The measured first ionization energy of neon is 21.56 eV. The first ionization energy of Lr is 4.96 eV. The first ionization energy of thorium is 6.31 eV. No has a first ionization energy of 6.63 eV. The measured first ionization energy of lanthanum is 5.58 eV. Silicon's first ionization energy is 8.15 eV.